Calculated properties

Calculations on BaOs4P4H [Amm2] (no spin) with r2SCAN yield a cell volume per atom of 20 Å³/atom.
With r²SCAN+rVV10, we obtain for InAl3As4 [I-42m] a cell volume per atom of 24 Å³/atom.
Experimentally, AsGa (F-43m) at ambient pressure has a volume of 22.59 Å³/atom (diffraction). With PBE, we obtain for ZB AsGa (at a pressure of 2 GPa) a cell volume per atom of 23 Å³/atom.
Calculations on Cd7Cl2Se6 [P-4m2, #115] with r²SCAN+rVV10 yield a cell volume per atom of 28 Å³/atom.
Calculations on VH [Cccm] with r2SCAN yield a cell volume per atom of 8 Å³/atom.
Calculations on Te2TlY [R-3m, #166] with PET-OMAD-S (machine-learned potential) yield a cell volume per atom of 33 Å³/atom.
Experimentally, Cr4CuFeS8 (F-43m) has a volume of 17.36 Å³/atom (diffraction). With r2SCAN, we obtain for thiospinel Cr4CuFeS8 a cell volume per atom of 17 Å³/atom.
With rev-vdW-DF2, we obtain for NbS6Ta [Pm, #6] a cell volume per atom of 18 Å³/atom.
In the lab, Ag (Fm-3m) shows a volume of 16.87 Å³/atom (diffraction). With PET-OMAD-S (machine-learned potential), we obtain for Ag [Fm-3m, #225] a cell volume per atom of 17 Å³/atom.
Calculations on La3OSn [Pm-3m, #221] with r²SCAN+rVV10 yield a cell volume per atom of 26 Å³/atom.
Calculations on NbVIr6 [Fm-3m] with PBEsol yield a cell volume per atom of 14 Å³/atom.
As measured, I2Pb (R-3m) has a volume of 41.84 Å³/atom (diffraction). With PBE, we obtain for I2Pb [P-62c, #190] a cell volume per atom of 42 Å³/atom.